Computed values

## Cd3Te2S (P3m1)
r2SCAN+rVV10 results
volume at 300 K: 31.36 Å³/atom
density at 300 K: 5.51 g/cm³
static bulk modulus: 47 GPa
bulk modulus at 0 K: 46 GPa
bulk modulus at 300 K: 46 GPa
heat capacity at constant pressure at 300 K: 144.6 J/(mol K)

## AlSb (F-43m)
r2SCAN+rVV10 results
volume at 300 K: 29.36 Å³/atom
density at 300 K: 4.21 g/cm³
static bulk modulus: 58 GPa
bulk modulus at 0 K: 57 GPa
bulk modulus at 300 K: 56 GPa
heat capacity at constant pressure at 300 K: 45.4 J/(mol K)
experiment: volume = 28.86 Å³/atom (diffraction), density = 4218 kg/m³ (298 K), bulk modulus = 58.1 GPa, heat capacity = 11.07 cal/(mol K) (298 K)

## Rh2BaB2 (I4/mmm, no. 139)
DFT (r2SCAN) results
volume at 300 K: 17.67 Å³/atom
density at 300 K: 6.86 g/cm³
static bulk modulus: 91 GPa
bulk modulus at 0 K: 89 GPa
bulk modulus at 300 K: 87 GPa
heat capacity at constant pressure at 300 K: 105.0 J/(mol K)
experiment: volume = 17.24 Å³/atom (diffraction)

## chalcopyrite magnesium silicon phosphide (MgSiP2)
DFT (r2SCAN) results
volume at 300 K: 20.99 Å³/atom
density at 300 K: 2.26 g/cm³
static bulk modulus: 78 GPa
bulk modulus at 0 K: 77 GPa
bulk modulus at 300 K: 76 GPa
heat capacity at constant pressure at 300 K: 83.2 J/(mol K)
experiment: volume = 20.65 Å³/atom (diffraction), density = 2.29 g/cm³ (chalcopyrite, from lattice constants)

## MnGe (P213)
DFT (r2SCAN) results
volume at 300 K: 14.69 Å³/atom
density at 300 K: 7.21 g/cm³
static bulk modulus: 75 GPa
bulk modulus at 0 K: 71 GPa
bulk modulus at 300 K: 65 GPa
heat capacity at constant pressure at 300 K: 50.2 J/(mol K)
experiment: bulk modulus = 106 GPa (cubic B20, powder, neutron diffraction under pressure)

## Ta3TiC4 (Pm-3m, no. 221)
DFT (r2SCAN) results
volume at 300 K: 10.98 Å³/atom
density at 300 K: 12.07 g/cm³
static bulk modulus: 322 GPa
bulk modulus at 0 K: 316 GPa
bulk modulus at 300 K: 313 GPa
heat capacity at constant pressure at 300 K: 149.6 J/(mol K)

## strontium zinc oxide (SrZnO2) (Pnma, no. 62)
DFT (r2SCAN) results
volume at 300 K: 13.94 Å³/atom
density at 300 K: 5.51 g/cm³
static bulk modulus: 103 GPa
bulk modulus at 0 K: 101 GPa
bulk modulus at 300 K: 99 GPa
heat capacity at constant pressure at 300 K: 86.4 J/(mol K)
experiment: volume = 13.90 Å³/atom (diffraction)

## CuIn2AsTe2 (I-4m2)
r2SCAN+rVV10 results
volume at 300 K: 29.48 Å³/atom
density at 300 K: 5.85 g/cm³
static bulk modulus: 55 GPa
bulk modulus at 0 K: 54 GPa
bulk modulus at 300 K: 53 GPa
heat capacity at constant pressure at 300 K: 145.2 J/(mol K)